{"formula": "TiTaMoCo", "sg": "F-43m", "xc": "r2SCAN meta-GGA", "DOS(E_F) (with SOC) [per eV per atom]": 0.36}
{"formula": "Ba5V3O12Cl", "sg": "P63/m", "xc": "r2SCAN meta-GGA", "atomic volume [A^3/atom]": 17.9, "measured": "volume 17.76 Å³/atom (diffraction)"}
{"formula": "Ba₄F₄Ga₂MnS₆", "sg": "Cmce", "case": "at 300 K", "xc": "r2SCAN meta-GGA", "lattice thermal conductivity (k_L) [W/m-K]": 1.7, "isotope-pure lattice thermal conductivity (LTC) [W/m-K]": 1.7, "lattice thermal conductivity κ_L for 100 nm grains [W/m-K]": 1.3, "thermal diffusivity due to phonons [mm²/s]": 0.97, "C_V per unit volume [MJ/(m³ K)]": 1.76, "heat-capacity-weighted anharmonic phonon linewidth as a percentage of frequency": 5.5}
{"formula": "L12 NbRh₃", "xc": "r2SCAN meta-GGA", "remark": "without LO-TO splitting", "highest optical phonon frequency at Γ [cm-1]": 219}